First-principles data

r2SCAN run on YMo0.5Mn0.5B4 (Pbam), random alloy finished: volume = 10 Å³ per atom
r2SCAN+rVV10 run on KNaZnCl4 (P21/m) finished: volume = 25 Å³ per atom
r2SCAN run on SrPuO2Cl (P21/m) finished: volume = 22 Å³ per atom
SevenNet-l3i5 (machine-learned potential) run on CsRb2Au3Bi2 (R-3m) finished: volume = 38 Å³ per atom
r2SCAN run on Y2Pd4Ga3Al (P-4m2) finished: volume = 18 Å³ per atom
HSE06 run on YInSe2 (R-3m) finished: volume = 29 Å³ per atom
PBEsol run on Sr2RuSe4 (I4/mmm) finished: volume = 26 Å³ per atom
r2SCAN+U run on BaNiInO4 (P-1) finished: volume = 14 Å³ per atom
r2SCAN-L run on Li2LaYS4 (I-4m2) finished: volume = 22 Å³ per atom
r2SCAN run on BaCa2Ga4 (Immm) finished: volume = 28 Å³ per atom
HSE06 run on YCu2Sn2 (P4/nmm), under biaxial strain of -2% in the (001) plane finished: volume = 20 Å³ per atom
r2SCAN run on Mn2GaSi (P312) finished: volume = 14 Å³ per atom
OFR2 run on TaZn2Sb (I-4m2) finished: volume = 17 Å³ per atom
HSE06 run on NiWSe4 (P2/c) finished: volume = 19 Å³ per atom
PET-OMat-S (machine-learned potential) run on Rb2CdGeSe4 (I-42m) finished: volume = 31 Å³ per atom
r2SCAN run on Ta2Ni9Zn (P4/mmm) finished: volume = 12 Å³ per atom
r2SCAN+U run on KNa2PuCl6 (R3) finished: volume = 29 Å³ per atom
PBEsol run on MnPd (P4/mmm) (remark: not the ground state) finished: volume = 14 Å³ per atom; vs experiment: volume = 14.84 Å³/atom (diffraction)
PBEsol run on Ta5Cr (P4/mmm) finished: volume = 17 Å³ per atom
r2SCAN run on Sm2Ir2Al (Immm) finished: volume = 21 Å³ per atom
SevenNet-0 (machine-learned potential) run on ScMn2Al5 (I4/mmm) finished: volume = 15 Å³ per atom
MACE-MPA-0 (machine-learned potential) run on Sr2RhCdN (P4/mmm) finished: volume = 24 Å³ per atom
r2SCAN+rVV10 run on C12H20Cl2CuN4O12 (P-1) finished: volume = 9 Å³ per atom
r2SCAN run on Ca3Mg2Ag7 (R-3m) finished: volume = 22 Å³ per atom
r2SCAN run on Y4AgS2 (Cmcm) finished: volume = 24 Å³ per atom
r2SCAN run on Ba4Sn3O10 (I4/mmm) finished: volume = 15 Å³ per atom
r2SCAN+rVV10 run on MnNi2O6 (P-31m) finished: volume = 10 Å³ per atom
r2SCAN run on VNiZn (Pmmn) finished: volume = 12 Å³ per atom
r2SCAN+rVV10 run on PdAgC4N4 (Cmcm) finished: volume = 17 Å³ per atom
r2SCAN+rVV10 run on NaPb2BiTeSe3 (Pmmm) finished: volume = 29 Å³ per atom
r2SCAN run on YBi(PO4)2 (I-4m2) finished: volume = 13 Å³ per atom
PBEsol run on IrNi6Cu5 (Immm) finished: volume = 11 Å³ per atom